First-principles data

HSE06@PBE predicts that monoclinic zirconium(IV) oxide (pressurized to 12 GPa) has a theoretical minimum direct band gap of 6.163 eV. Measurements on ZrO2 (monoclinic, P21/c) at ambient pressure find a smallest direct gap of 5.3 eV (electron energy loss spectroscopy).

DFT (r2SCAN) gives DyAgSb2 (No. 129) (remark: 4f levels left out) a theoretical energy band gap of 0.00 eV.

DFT (PBE) predicts that ScZn2 (P6/mmm) has a ΔHf of -0.37 eV per atom.

DFT (r2SCAN) predicts that LaAgPb2 (No. 129) has an atomic volume of 27.9 Å3/atom.

hybrid DFT (HSE06) gives AgBiS2 (R-3m) a theoretical energy band gap of 1.09 eV. Experiment gives AgBiS2 (cubic distorted rocksalt, Fm-3m) an optical gap of 0.9 eV (bulk).

DFT-LDA predicts that NaAg2 (No. 227) has a lowest zone-centre optic mode frequency (negative when imaginary) of 64.67 cm-1.

r2SCAN+rVV10 gives Tl2Ag2HfSe4 (No. 21) an atomic volume of 27.9 Å3/atom.

r2SCAN+rVV10 predicts that BaAl2Te4 (No. 97) has a mass per unit volume of 4.74 g/cc, a formation energy ΔEcp relative to the most competing phases of 9 meV per atom and a cohesive energy of 3.87 eV per atom.

PBEsol, at 300 K with vibrations predicts that layered α-lithium aluminium oxide has a mean atomic volume at T = 300 K from the PBEsol functional with lattice vibrations of 8.21 Å3/atom. When LiAlO2 (P41212) is measured, the volume is 10.43 Å³/atom (345 K, diffraction).

DFT (r2SCAN) predicts that TaZn3 (No. 221) has a G of 83 GPa and a tensile modulus of 210 GPa.

DFT (r2SCAN) gives Sc2MoC2N (No. 194) (remark: the magnetic order is undecided) a net magnetization of 0.00 Bohr magnetons per atom.

r2SCAN+rVV10 predicts that mercury monoxide (HgO) (No. 193) has a mass per unit volume of 9.18 g/cc and a cohesive energy of 2.06 eV per atom. Experimentally, HgO (montroydite, Pnma) has a density of 11.23 g/cm³ (298 K). Experimentally, HgO (rhombic, Pnma) has a cohesive energy of 2.0619 eV per atom (0 K).

DFT (r2SCAN) gives CaAg2Si2 (No. 139) a r2SCAN resistivity of a square wire of width 8 nm at 300 K of 19.7 uOhm cm.

PBEsol with the coupling to phonons gives RbIr2Sb2 (No. 139) a γ of 5.76 mJ/(mol K²).

DFT (PBEsol) gives L12 ScAl3 (Pm-3m) an electrical resistivity at 300 K of 6.3 uOhm cm.

DFT (r2SCAN) predicts that Li10CuO4(O2)2 (No. 81) has a theoretical minimum direct band gap of 1.34 eV.